First-principles data

We ran DFT-r2SCAN on La$_{12}$ZrIn$_3$ in P4/mmm and found that its states at the Fermi level per eV per atom of its element (La 5d) is 1.10, its states at the Fermi level per eV per atom of its element (La 4f) is 0.12, its states at the Fermi level per eV per atom of its element (Zr 4d) is 1.57, its states at the Fermi level per eV per atom of its element (In 5s) is 0.016 and its states at the Fermi level per eV per atom of its element (In 5p) is 0.52. We ran r2SCAN with HSE06 band edges on a Ga self-interstitial (Ga$_{\mathrm{i}}$) in inverse spinel MgGa$_2$O$_4$ in P4$_1$22 (optimal growth conditions for forming the defect) and found that its formation energy with Fermi level at valence band top (charge +3) is -5.45 eV, its formation energy with Fermi level at valence band top (charge +1) is 2.43 eV and its formation energy with Fermi level at valence band top (charge 0) is 7.14 eV. When the (110) surface of Ba2ScOsO6 in Fm-3m is calculated with DFT-r2SCAN, the surface energy is 1.53 J/m². We ran r2SCAN + spin-orbit coupling on holes in CdO in F-43m (remark: The undoped crystal's own electrons and holes change the coefficient by 10 μV/K or more up to 10¹⁹ per cm³ at 300 K, up to 10²⁰ at 600 K and up to 10²⁰ at 900 K, and the second set's often at heavier doping and lower temperature too. Those values, of which some even have their sign reversed, hang on the gap, and on giving electrons and holes the same relaxation time. r2SCAN usually makes a gap too narrow. HSE06 gives these bands a gap of 0.97 eV) and found that its Seebeck coefficient at 300 K (doping 1e+18 per cm³) is -71 μV/K, its Seebeck coefficient at 300 K (doping 1e+19 per cm³) is 154 μV/K, its Seebeck coefficient at 300 K (doping 1e+20 per cm³) is 265 μV/K and its Seebeck coefficient at 300 K (doping 1e+21 per cm³) is 110 μV/K. When Cu$_2$UO$_2$(AsO$_4$)$_2$ in C2/m is calculated with r2SCAN+U, the energy above hull is 0.0 meV/atom, the density is 5.31 g/cm³ and the formation energy with spin-orbit coupling is -1.810 eV/atom. We ran r2SCAN+rVV10 with HSE06 band edges on tungsten(110) in contact with thortveitite-type scandium disilicate (111) and found that its electron barrier is 2.09 eV. We ran DFT-r2SCAN on BaPt2GaSn in P4/nmm and found that its quadrupole coupling size (Ga) is 16.0 MHz, its highest NQR line (Ga) is 8.02 MHz and its field gradient's asymmetry (Sn) is 0.00. We ran PBEsol + spin-orbit coupling on AgAuZn$_2$ in Fm-3m and found that its superconducting gap is 0.044 meV, its London penetration depth is 27 nm, its coherence length is 4500 nm, its Sommerfeld coefficient with phonon enhancement is 3.3 mJ/(K² mol of formula units), its states of both spins at Fermi level is 0.24 per eV per atom and its plasma energy is 9.0 eV. We ran DFT-r2SCAN on FeGa$_3$ in P4$_2$/mnm and found that its formation energy is -0.10 eV per atom. Experimentally, it has a formation enthalpy of -0.257 eV/atom (powder, 298 K, direct synthesis calorimetry). When the C–Sr complex (CO–SrHf) in monoclinic HfO$_2$ is calculated with PBE0, the transition level above valence band (-1/-2) is 4.04 eV, the transition level above valence band (-2/-3) is 4.36 eV and the transition level above valence band (-3/-4) is 4.62 eV. We ran r2SCAN with HSE06 band edges on Sr vacancy in Sr4Hf3SnO12 in P-1 (site 2i at 0.5 0.03 0.25) (remark: further charges may be stable) and found that its transition level above valence band (+3/+2) is 0.09 eV, its transition level below conduction band (+3/+2) is 5.84 eV, its transition level above valence band (+2/-1) is 0.55 eV, its transition level below conduction band (+2/-1) is 5.38 eV, its transition level above valence band (-1/-2) is 1.19 eV and its transition level below conduction band (-1/-2) is 4.74 eV. When Si$_3$GeS$_4$ in Cm is calculated with r2SCAN+D3(BJ), the formation energy is -0.49 eV per atom. We ran DFT-HSE06 on infinite-layer LaNiO$_2$ (+2.4% uniaxial deformation along [001], cell otherwise fixed) and found that its magnetic moment is 0.24 μB per atom. We ran DFT-r2SCAN on Ag$_2$ZnSiS$_4$ in I-42m and found that its bulk modulus is 69 GPa. When Li$_2$Pd$_3$B in P4$_3$32 is calculated with DFT-r2SCAN, the colour CIELAB (L*) is 79, the colour CIELAB (a*) is -1, the colour CIELAB (b*) is -1 and the colour CIELAB (C*) is 1. We ran DFT-r2SCAN on ZrGeO$_4$ in Cmmm ((010)-plane biaxial strain: +0.8%) and found that its energy relative to the unstrained cell is 2.636 meV/atom and its mean in-plane stress, positive in tension is 5.215 GPa. We ran HISS on ScZr$_2$MgN in P4/mmm ((001)-plane biaxial strain: +2.4%) (remark: without LO-TO splitting) and found that its highest zone-center phonon is 547 cm⁻¹. When Au3Zn2Al in Cmmm is calculated with PET-OMAD-S (machine-learned potential), the formation energy is -0.27 eV per atom. We ran vdW-DF3-opt2 on V$_2$AlC MAX phase and found that its bulk modulus is 179 GPa. As measured, it has a bulk modulus of 152 GPa (sound velocities). We ran DFT-r2SCAN on KCr$_3$S$_5$ in C2/m (temp. 300 K) and found that its median free path (heat carriers) is 23 nm, its median speed (heat carriers) is 2.7 km/s and its median lifetime (heat carriers) is 8.9 ps. We ran r2SCAN+rVV10 on ScPSe2S2 in P-1 and found that its elastic constant (C11) is 88.4 GPa, its elastic constant (C12) is 8.9 GPa, its elastic constant (C13) is 12.7 GPa, its elastic constant (C22) is 68.8 GPa, its elastic constant (C23) is 9.9 GPa and its elastic constant (C33) is 29.2 GPa. We ran DFT-r2SCAN on Ni$_4$SbAs in Imma and found that its states at the Fermi level is 0.62 per eV per atom. When HfS in I4$_1$md is calculated with DFT-r2SCAN, the states at Fermi level with spin-orbit coupling is 0.004 per eV per atom and the cohesive energy with spin-orbit coupling is 6.14 eV/atom. We ran PBE0 on the W–vacancy complex (WHf–VO) in HfZrO$_4$ in Pc (alloy with ordered site occupancy) and found that its binding energy (positive if they attract) (W_Hf(+2) + v_O(+2) → W_Hf–v_O(+4)) is 0.18 eV, its binding energy (positive if they attract) (W_Hf(+1) + v_O(+2) → W_Hf–v_O(+3)) is 0.25 eV, its binding energy (positive if they attract) (W_Hf(0) + v_O(+2) → W_Hf–v_O(+2)) is 0.44 eV, its binding energy (positive if they attract) (W_Hf(0) + v_O(+1) → W_Hf–v_O(+1)) is 0.79 eV, its binding energy (positive if they attract) (W_Hf(0) + v_O(0) → W_Hf–v_O(0)) is 0.87 eV and its binding energy (positive if they attract) (W_Hf(-2) + v_O(0) → W_Hf–v_O(-2)) is 1.52 eV. When Sn on the S site (SnS) in 4H-SnS$_2$ (Wyckoff position 2a (0, 0, 0.12)) is calculated with r2SCAN+rVV10 with HSE06 band edges (remark: further charges may be stable), the emission width at 300 K (hole capture at charge +2) is 0.39 eV. When Sr$_2$HfS$_4$ in Pbam is calculated with DFT-PBEsol, the hole mass (harmonic mean over directions) is 0.561 m_e, the shear modulus (Hill average) is 31.26 GPa, the Young's modulus (Hill average) is 79.35 GPa, the Poisson's ratio (Hill average) is 0.269 and the longitudinal speed of sound in a polycrystal is 4.565 km/s. We ran DFT-HSE06 on Cs2Li2SiSe4 in P-1 and found that its theoretical least direct gap is 3.42 eV and its theoretical band gap with spin-orbit coupling is 3.29 eV. We ran DFT-PBEsol on orthorhombic Cu2GeSe3 in Imm2 (-0.5% biaxial strain in the (010) plane) and found that its lowest optical phonon at the zone centre (negative if imaginary) is 50.59 cm⁻¹. When CaAu$_2$Sb in Fm-3m is calculated with DFT-r2SCAN, the plasma frequency is 6.52 eV, the rms Fermi velocity is 8.70 ×10⁵ m/s and the resistivity times mean free path is 11.0 ×10⁻¹⁶ Ω m². When a Sn self-interstitial (Sn$_{\mathrm{i}}$) in Ca$_2$SnO$_4$ in Pbam is calculated with r2SCAN with HSE06 band edges (remark: further charges may be stable), the transition level above valence band (+1/0) is 3.37 eV and the transition level below conduction band (+1/0) is 1.13 eV. When tungsten substitution for nickel at the NiSi(010)/Si(001) interface (1.69×10¹⁴ atoms/cm²) is calculated with DFT-HSE06 (remark: an idealized interface; the same calculation in r2SCAN failed its lab check), the energy relative to the main interface site (in place of Ni, in the second atomic layer of NiSi) is 0.00 eV and the energy relative to the main interface site (in place of Ni, in the interior of NiSi) is 0.66 eV. When Ca5As3F in I4/mcm is calculated with DFT-r2SCAN (remark: has imaginary modes), the most imaginary phonon frequency is -18 cm-1, the highest phonon frequency is 370 cm-1 and the highest longitudinal phonon frequency at gamma is 365 cm-1.